Simulation summary

Ti2Se5 (P2_1/m, #11)
functional: r²SCAN+rVV10
volume: 22.1 Å³/atom

ScSe (Cmcm)
functional: r²SCAN+rVV10
remark: elastically unstable
density: 4.59 g/cm³

BaLaCrTiO6 (F-43m)
functional: r²SCAN+U
energy above hull: 37 meV/atom
density: 6.41 g/cm³

RuCr2V (F-43m, #216)
functional: r²SCAN+SOC
spin magnetisation: 0.23 T

Hg5SeS4 (P3m1)
functional: r²SCAN+rVV10
states at the Fermi level: 0.009 per eV per atom

InSm3S6 (Pnnm, #58)
functional: r²SCAN shifted to the HSE06 gap
remark: 4f levels left out
computed onset above band gap: 0.58 eV
onset of direct absorption at 10 per μm: 3.31 eV
direct absorption at 589 nm: 0.39 per μm
efficiency of an ideal solar cell 0.5 μm thick by direct absorption: 14.3 %

Pt5Ga3/SiGe (110) interface
functional: r²SCAN with HSE06 band edges
remark: this method failed its lab check
electron barrier: 0.88 eV
hole barrier: 0.16 eV

hexaiodobenzene (P2_1/c, #14), -1.5% biaxial strain parallel to (001)
functional: rVV10
volume: 24.4 Å³/atom
experiment: unstrained C6I6 (P21/c): volume = 25.07 Å³/atom (100 K, diffraction)

Zr29Ti4.3O66.7 glass
functional: r²SCAN+rVV10
remark: a learned potential made the glass
electronic dielectric constant: 4.95
static dielectric constant: 26.4

CrCdKF6 (P-31c, #163)
functional: r²SCAN+U
Curie Weiss temperature: -0.81 K

Pt3Hf3Ge2C (I-4m2, #119)
functional: DFT-r2SCAN
lowest optical phonon at the zone centre (negative if imaginary): 51.53 cm⁻¹

Au4Ag2Ca3 (C2/m, #12)
functional: DFT-r2SCAN
formation energy: -0.61 eV/atom

vanadyl selenite (P2_1/c, #14), T/K = 600
functional: r²SCAN+U
lattice thermal conductivity within one 100 nm grain (a): 1.4 W/(m K)
lattice thermal conductivity within one 100 nm grain (b): 2.0 W/(m K)
lattice thermal conductivity within one 100 nm grain (c): 2.3 W/(m K)

MoTaSi2C4 (P3m1, #156), ordering with P3m1 symmetry, 10% of pairs unlike
functional: DFT-r2SCAN
density: 6.637 g/cm³
mean distance to the nearest neighbour: 1.948 Å
lattice constant a: 3.170 Å
lattice constant c: 21.91 Å

ZrNbP (Pnma)
functional: DFT-r2SCAN
permittivity at 633 nm (ε1): 3.6
permittivity at 633 nm (ε2): 24

Mo5Bi14O36 (C2, #5)
functional: DFT-HSE06
computed band gap: 3.53 eV